sellaite (MgF2): calculated and measured properties

C11. Calculations give 138 GPa with B3LYP, 132 GPa with optB86b-vdW, 133.8 GPa with DFT-PBEsol, 126 GPa with revPBE+D3, 138.9 GPa with DFT-HSE06, 144 GPa with DFT-r2SCAN, 115 GPa with revPBE, 138 GPa with OFR2, 148 GPa with DFT (LDA), 126 GPa with DFT-PBE, 132 GPa with PBE+D3, 145 GPa with HSE06+D3, 138.6 GPa with PBE0 and 134 GPa with optB88-vdW. In the lab it is 137 GPa (tetragonal, single crystal, 298 K) and 140.8 GPa (single crystal, 300 K).

Thermal expansion at 300 K. Calculations give 11 10⁻⁶/K with first-order quasi-harmonic phonons in HSE06 (with r2SCAN's k-mesh correction), 9.8 10⁻⁶/K with DFT-r2SCAN, 11.6 10⁻⁶/K with fully quasi-harmonic phonons in HSE06 (with r2SCAN's k-mesh correction) and 9.708 10⁻⁶/K with DFT-PBEsol. Measurements give 11 10⁻⁶/K (rutile), 11.1 10⁻⁶/K (polycrystal, 293 K) and 10.4 10⁻⁶/K (ceramic, 300 K, hot pressed).

Melting point. Calculations give 1514 K with DFT-r2SCAN. Experiment gives 1528 K (polycrystal, hot-pressed), 1263 °C, or 1536 K (sellaite), 1261 °C, or 1534 K (tetragonal) and 1252 °C, or 1525 K.

C33. Calculations give 192 GPa with AM05, 214 GPa with LAK, 209 GPa with DFT-r2SCAN, 203 GPa with OFR2, 212 GPa with r2SCAN+D3, 215 GPa with DFT (LDA), 197 GPa with optB86b-vdW, 204.8 GPa with DFT-HSE06, 201 GPa with DFT-PBEsol, 187 GPa with DFT-PBE, 191 GPa with vdW-DF-cx, 195 GPa with rev-vdW-DF2, 197 GPa with rVV10 and 204 GPa with PBE0. Experiment gives 201 GPa (single crystal) and 205.3 GPa (298 K, ultrasonic pulse superposition).

C44. Calculations give 50.1 GPa with DFT-PBE, 55.7 GPa with OFR2, 55 GPa with B3LYP, 57.1 GPa with DFT-r2SCAN, 57.3 GPa with HSE06+D3, 55.35 GPa with DFT-HSE06, 53.3 GPa with optB86b-vdW, 53.3 GPa with vdW-DF3-opt2, 55.4 GPa with DFT (LDA), 47.2 GPa with RPBE, 52.93 GPa with DFT-PBEsol, 51.6 GPa with revPBE+D3, 51.2 GPa with AM05 and 55.25 GPa with PBE0. Measurements give 56.4 GPa (tetragonal, single crystal, 298 K), 55.2 GPa (single crystal, 298 K, ultrasonic pulse), 55.4 GPa (single crystal) and 56.5 GPa (single crystal).

Poisson's ratio. Calculations give 0.26 with revPBE, 0.282 with r2SCAN+rVV10, 0.287 with OFR2, 0.272 with PBE0, 0.278 with HSEsol, 0.272 with DFT-HSE06, 0.271 with GAM, 0.276 with optB86b-vdW, 0.294 with DFT (LDA), 0.277 with vdW-DF3-opt2, 0.278 with DFT-r2SCAN, 0.274 with vdW-DF2, 0.271 with DFT-PBE and 0.281 with DFT-PBEsol. Experiment gives 0.26 (rutile, single crystal).

Entropy at 300 K. Calculations give 54.9 J/(K mol MgF2) with DFT-r2SCAN and 57.66 J/(K mol MgF2) with DFT-PBEsol. Experiment gives 57.2 J/(mol K) (standard entropy, rutile, 298 K), 57 J/(mol K) (standard entropy, tetragonal), 57.24 J/(mol K) (standard entropy, sellaite, 298 K) and 57.2 J/(mol K) (standard entropy, 298.15 K).

Longitudinal speed of sound. Calculations give 7.335 km/s with DFT-PBEsol, 7.414 km/s with DFT-HSE06, 7.49 km/s with DFT-r2SCAN, 7.407 km/s with PBE0, 7.49 km/s with r2SCAN, from the elastic constants and 7.261 km/s with GAM. Experiment gives 7.4 km/s (rutile, polycrystal) and 7.41 km/s (rutile, polycrystal, 298 K, ultrasonic pulse).

Lattice constant a. Calculations give 4.684 Å with DFT-PBE, 4.666 Å with vdW-DF-cx, 4.662 Å with rev-vdW-DF2, 4.597 Å with SCAN, 4.659 Å with B3LYP, 4.639 Å with PBE0, 4.555 Å with DFT (LDA), 4.666 Å with rVV10, 4.658 Å with PBE+D3, 4.626 Å with DFT-PBEsol, 4.655 Å with optB88-vdW, 4.622 Å with DFT-r2SCAN, 4.709 Å with vdW-DF2 and 4.609 Å with r2SCANh. In the lab it is 4.621 Å (sellaite, rutile type, 291 K, X-ray diffraction), 4.62 Å (rutile), 4.64 Å (rutile) and 4.63 Å (tetragonal, 298 K).

Formation energy. Calculations give -3.835 eV/atom with DFT-r2SCAN, -3.859 eV/atom with PET-MAD-S 1.6 (machine-learned potential), -3.717 eV/atom with rVV10, -3.536 eV/atom with DFT-PBEsol, -3.873 eV/atom with r2SCAN+D4, -3.681 eV/atom with rev-vdW-DF2, -3.555 eV/atom with PBE+D3(BJ), -3.691 eV/atom with DFT-HSE06, -3.823 eV/atom with RPA@r2SCAN, -3.701 eV/atom with PBE0, -3.574 eV/atom with SevenNet-l3i5 (machine-learned potential), -3.781 eV/atom with DFT (LDA), -3.549 eV/atom with DFT-PBE and -3.883 eV/atom with PET-MAD-S 1.6+D3(BJ) (machine-learned potential). Experiment gives -263.5 kcal/mol, or -3.809 eV/atom (formation enthalpy, single crystal, 298 K), -1124.2 kJ/mol, or -3.8839 eV/atom (formation enthalpy, sellaite, 298.15 K) and -1124 kJ/mol, or -3.883 eV/atom (formation enthalpy, quoted CODATA key value).